Computed values

r2SCAN gives Mg3Ir2PtIn3 (P-62m) an a of 7.600 angstrom and a cell length c of 3.182 angstrom.
r2SCAN0 gives PtHg2 (P4/mmm) an a of 4.724 angstrom and a cell length c of 2.948 angstrom. In the lab, it shows a = 4.675, c = 2.918 Å (PtHg2 type, tetragonal).
r2SCAN predicts that Pb substituting for In (site 3 of 5) in In5P2Sb3 (Cm) (1 in 15) has an a of 7.782 angstrom, a length of lattice vector b of 4.483 angstrom, a cell length c of 18.38 angstrom, an average distance from the impurity site to the 4 nearest atoms of 2.805 angstrom and a relative change in mean atomic volume of 1.352 %.
r2SCAN gives Ca4IrO6 (R-3c) an a of 9.321 angstrom and a cell length c of 11.14 angstrom. When it is measured, a = 9.303, c = 11.086 Å (rhombohedral K4CdCl6-type, single crystal, hexagonal setting, single-crystal X-ray diffraction).
PBE+D3 predicts that trigonal strontium digermanide has an a of 4.124 angstrom and a cell length c of 5.076 angstrom. In experiments on it, a = 4.104, c = 5.165 Å (experimental value quoted from Evers et al.).
r2SCAN gives vanadium digermanide (VGe2) (I4/mmm) an a of 3.260 angstrom and a cell length c of 8.175 angstrom.
HSE06 predicts that In3AlSbP2As (Ima2) (-1% biaxial strain in the (001) plane) has an a of 8.382 angstrom, a length of lattice vector b of 8.431 angstrom, a cell length c of 12.13 angstrom, a calculated density of 4.880 g/cc, a mean distance to the closest neighbouring atom of 2.536 angstrom and a shortest center-to-vertex distance in the Al coordination polyhedron of 2.437 angstrom.
PBEsol predicts that Ag2CuAlTe4 (C2) (remark: doubtful: the differences between the cells may be largely numerical noise or rounding) has an a of 8.641 angstrom, a length of lattice vector b of 12.11 angstrom and a cell length c of 6.122 angstrom.
SCAN gives monoclinic Li2ZrO3 (C2/c) an a of 5.363 angstrom, a length of lattice vector b of 9.024 angstrom, a cell length c of 5.393 angstrom and a ∠(a, c) of 112.01 degrees. Measurements on Li2ZrO3 (C2/c) find a = 5.422, b = 9.022, c = 5.419 Å (neutron powder diffraction, on the paper's own axes).
MS2 predicts that DyNiSb (F-43m) has an a of 6.256 angstrom. Measurements on it find a = 6.298 Å (MgAgAs type (half-Heusler)).
HSE06 gives Ba2La4SO7 (R3m) (+4.5% equibiaxial strain in (0001)) an a of 7.888 angstrom, a cell length c of 17.76 angstrom, a calculated density of 5.073 g/cc, a mean distance to the closest neighbouring atom of 2.492 angstrom, a shortest center-to-vertex distance in the La coordination polyhedron of 2.432 angstrom and a distance from La to its farthest first-shell neighbor of 2.602 angstrom.
r2SCAN predicts that an Ir_Co center in Co2ZrSi2 (I4/mmm) (10% Ir-doped) has an a of 3.744 angstrom, a cell length c of 9.645 angstrom, an average distance from the impurity site to the 4 nearest atoms of 2.318 angstrom and a relative change in mean atomic volume of 1.802 %.